DFT results

Within G0W0 from r2SCAN, ilmenite-type NiMnO3 (start: r²SCAN) is found to have a G0W0 quasiparticle band gap (r2SCAN starting point) of 2.43 eV, a minimum direct quasiparticle gap within a single spin channel (G_0W_0, r²SCAN starting point) of 2.48 eV, an energy separation between spin-up and spin-down conduction band edges from one-shot GW on r2SCAN of 0.09 eV and a valence band edge spin splitting (G0W0 on r2SCAN) of 0.27 eV. In experiments on NiMnO3 (rhombohedral, R-3), the band gap is 2.2 eV (nanostructure, UV-visible absorption).
K2Pb2O3 (space group I2_13) was studied in DFT (r2SCAN), where its high-frequency dielectric constant ε∞ equals 4.69, its lowest optic-mode frequency ω_opt,min equals 56 cm-1, its top of the phonon spectrum at Γ with the LO–TO correction applied equals 618 cm-1 and its in-phase vibration frequency of K and its periodic replicas equals 133 cm-1.
BeZnS2 (space group P-4m2) was studied in DFT-PBEsol, where its min. optical phonon freq. at Γ (imag. as negative) equals 142.4 cm-1, its orientationally averaged electronic relative permittivity εr,∞ equals 5.737, its direction-averaged lattice contribution to the thermal conductivity at 300 K equals 29.91 W m⁻¹ K⁻¹, its lattice thermal conductivity κ⊥ (normal to c) at 300 K equals 33.30 W m⁻¹ K⁻¹, its c-axis κ_lat at 300 K equals 23.13 W m⁻¹ K⁻¹ and its isotopically pure lattice thermal conductivity κ_pure at 300 K, averaged over x, y and z equals 33.27 W m⁻¹ K⁻¹.
Within HSEsol, NaLiTe (space group P-62m) is found to have a calculated smallest direct band-gap energy Eg,dir of 3.08 eV, a ρ_calc of 3.65 g/cm3 and a decomposition energy (negative if stable) of 25 meV atom⁻¹.